{"compound": "alpha-hafnium", "method": "PET-OMat-S (machine-learned potential)", "cell volume per atom [Å^3/atom]": 22.4, "expt.": "volume = 22.35 Å³/atom (diffraction)"}
{"compound": "Na₂Mn₃I₈", "space_group": "#166", "method": "r2SCAN+U", "cell volume per atom [Å^3/atom]": 36.6}